Simulation summary

| Compound | Space group | observed | Method | Result |
|---|---|---|---|---|
| orthorhombic TiGa2 | Cmmm, No. 65 | - | r²SCAN | shear elastic modulus 74.6 GPa; modulus of elasticity in tension 184 GPa; Poisson's ratio ν 0.23; D_calc 6.72 g/cc; incompressibility K 115 GPa; universal anisotropy index A^U 0.06 |
| tetragonal Sc2SiSe | I41/amd, No. 141 | - | r²SCAN | shear elastic modulus 54 GPa; modulus of elasticity in tension 132 GPa |
| tetragonal Na5Dy4Si4O16F | I-4, No. 82 | - | r²SCAN | shear elastic modulus 55.7 GPa; modulus of elasticity in tension 145 GPa; Poisson's ratio ν 0.30; D_calc 5.33 g/cc; incompressibility K 119 GPa; universal anisotropy index A^U 0.12 |
| orthorhombic HfTi2O6 | Fddd, No. 70 | - | r²SCAN | shear elastic modulus 56 GPa; modulus of elasticity in tension 154 GPa |
| monoclinic Na2MnTiS4 | P2/m, No. 10 | - | r²SCAN | shear elastic modulus 34 GPa; modulus of elasticity in tension 84 GPa |
| monoclinic Y5SeS5 | C2/m, No. 12 | - | r²SCAN | shear elastic modulus 46.5 GPa; modulus of elasticity in tension 116 GPa; Poisson's ratio ν 0.25; D_calc 4.40 g/cc; incompressibility K 77.8 GPa; universal anisotropy index A^U 1.2 |
| Rh6Zn5Sb | Immm | - | r²SCAN | shear elastic modulus 85.2 GPa; modulus of elasticity in tension 223 GPa; Poisson's ratio ν 0.31; D_calc 10.7 g/cc; incompressibility K 194 GPa; universal anisotropy index A^U 0.35 |
| hexagonal La2Pd7Al12 | P-6, No. 174 | - | r²SCAN | shear elastic modulus 49.4 GPa; modulus of elasticity in tension 130 GPa; Poisson's ratio ν 0.32; D_calc 6.19 g/cc; incompressibility K 119 GPa; universal anisotropy index A^U 0.23 |
| monoclinic NiNbO4 | P2/c, No. 13 | - | r2SCAN+U | shear elastic modulus 63.1 GPa; modulus of elasticity in tension 169 GPa; Poisson's ratio ν 0.34; D_calc 5.75 g/cc; incompressibility K 176 GPa; universal anisotropy index A^U 1.2 |
| tetragonal La2SnTe | I41/amd, No. 141 | - | r²SCAN | shear elastic modulus 29 GPa; modulus of elasticity in tension 73 GPa |
| hexagonal Ta2Fe3Al | P63/mmc, No. 194 | - | r²SCAN | shear elastic modulus 111 GPa; modulus of elasticity in tension 279 GPa; Poisson's ratio ν 0.25; D_calc 11.3 g/cc; incompressibility K 188 GPa; universal anisotropy index A^U 0.45 |
| rhombohedral KScO2 | R-3m, No. 166 | - | r2SCAN+rVV10 | shear elastic modulus 72 GPa; modulus of elasticity in tension 178 GPa |
| tetragonal LiAlS2 | I-42d, No. 122 | - | r²SCAN | shear elastic modulus 25 GPa; modulus of elasticity in tension 63 GPa |
| tetragonal PtZnGa | P42/mmc, No. 131 | - | r²SCAN | shear elastic modulus 14.3 GPa; modulus of elasticity in tension 41.2 GPa; Poisson's ratio ν 0.45; D_calc 10.6 g/cc; incompressibility K 127 GPa; universal anisotropy index A^U 0.47 |
| B2 YCu | - | - | r²SCAN | shear elastic modulus 38 GPa; modulus of elasticity in tension 97 GPa |
| orthorhombic KLi2BO3 | Pnma, No. 62 | density 2.25 g/cm³ (single crystal, calculated from the measured cell, X-ray diffraction) | r²SCAN | shear elastic modulus 22.7 GPa; modulus of elasticity in tension 59.4 GPa; Poisson's ratio ν 0.31; D_calc 2.28 g/cc; incompressibility K 50.6 GPa; universal anisotropy index A^U 0.58 |
| hexagonal Sc6MoBi2 | P-62m, No. 189 | - | r²SCAN | shear elastic modulus 43.7 GPa; modulus of elasticity in tension 109 GPa; Poisson's ratio ν 0.24; D_calc 6.10 g/cc; incompressibility K 69.8 GPa; universal anisotropy index A^U 0.17 |
| tetragonal Ba2La2Sb2O | I4/mmm, No. 139 | - | r2SCAN+rVV10 | shear elastic modulus 24.4 GPa; modulus of elasticity in tension 63.0 GPa; Poisson's ratio ν 0.29; D_calc 5.96 g/cc; incompressibility K 48.3 GPa; universal anisotropy index A^U 0.52 |
| tetragonal Cu2SeS | P-4m2, No. 115 | - | r²SCAN | shear elastic modulus 15.3 GPa; modulus of elasticity in tension 43.4 GPa; Poisson's ratio ν 0.41; D_calc 5.31 g/cc; incompressibility K 84.9 GPa; universal anisotropy index A^U 1.5 |
| Ba6Hf5TaO17N | Pmmm | - | r²SCAN | shear elastic modulus 113 GPa; modulus of elasticity in tension 280 GPa |
| orthorhombic Pd(IO3)2 | Pbca, No. 61 | - | r2SCAN+rVV10 | shear elastic modulus 22 GPa; modulus of elasticity in tension 55 GPa |
| monoclinic Sc2PdGe3 | Cm, No. 8 | - | r²SCAN | shear elastic modulus 27.9 GPa; modulus of elasticity in tension 76.5 GPa; Poisson's ratio ν 0.37; D_calc 6.41 g/cc; incompressibility K 98.5 GPa; universal anisotropy index A^U 4.0 |
| Zn2VWO6 | P21/c | - | r2SCAN+U | shear elastic modulus 88.4 GPa; modulus of elasticity in tension 232 GPa; Poisson's ratio ν 0.31; D_calc 7.43 g/cc; incompressibility K 204 GPa; universal anisotropy index A^U 0.21 |
| FeGaGe | Fddd | - | r²SCAN | shear elastic modulus 71.3 GPa; modulus of elasticity in tension 175 GPa; Poisson's ratio ν 0.23; D_calc 7.65 g/cc; incompressibility K 106 GPa; universal anisotropy index A^U 0.18 |
| monoclinic Fr2GeO3 | C2/m, No. 12 | - | r²SCAN | shear elastic modulus 8 GPa; modulus of elasticity in tension 22 GPa |
| hexagonal PdZn15 | P-6m2, No. 187 | - | r²SCAN | shear elastic modulus 48.5 GPa; modulus of elasticity in tension 126 GPa; Poisson's ratio ν 0.30; D_calc 8.08 g/cc; incompressibility K 105 GPa; universal anisotropy index A^U 0.27 |
| hexagonal Mg3Ag3Zn2Ga | P-62m, No. 189 | - | r²SCAN | shear elastic modulus 31.7 GPa; modulus of elasticity in tension 83.2 GPa; Poisson's ratio ν 0.31; D_calc 6.45 g/cc; incompressibility K 73.0 GPa; universal anisotropy index A^U 0.28 |
| Ni2Ga | C2/m | - | r²SCAN | shear elastic modulus 77.8 GPa; modulus of elasticity in tension 206 GPa; Poisson's ratio ν 0.32; D_calc 9.12 g/cc; incompressibility K 192 GPa; universal anisotropy index A^U 1.4 |
| tetragonal PmCuOSe | P4/nmm, No. 129 | - | r²SCAN | shear elastic modulus 36 GPa; modulus of elasticity in tension 95 GPa |
| tellurobismuthite (Bi2Te3) | - | shear modulus 18 GPa (polycrystal, 300 K, resonant ultrasound), Young's modulus 32 GPa, density 7.73 g/cm³ (298 K), bulk modulus 37.4 GPa (at room temperature) | r2SCAN+rVV10 | shear elastic modulus 18.3 GPa; modulus of elasticity in tension 45.5 GPa; Poisson's ratio ν 0.24; D_calc 7.59 g/cc; incompressibility K 27.4 GPa; universal anisotropy index A^U 1.7 |
| Ti8C | Fm-3m | - | r²SCAN | shear elastic modulus 53 GPa; modulus of elasticity in tension 138 GPa |
| TbNi(SO4)(OH)3 | Pnma | - | r2SCAN+U | shear elastic modulus 43.0 GPa; modulus of elasticity in tension 110 GPa; Poisson's ratio ν 0.28; D_calc 4.65 g/cc; incompressibility K 82.4 GPa; universal anisotropy index A^U 0.08 |